Computed values

- Zn₂Pt [P3̄m1]: DFT (PBEsol) lowest optical phonon at the zone centre (negative if imaginary) 83.04 cm⁻¹
- MoZnSr₂O₆ [P2₁/c]: hybrid DFT (HSE06) calculated band gap 3.7 eV; vs experiment: MoZnSr2O6 (I4/m): band gap = 2.7 eV (powder, diffuse reflectance)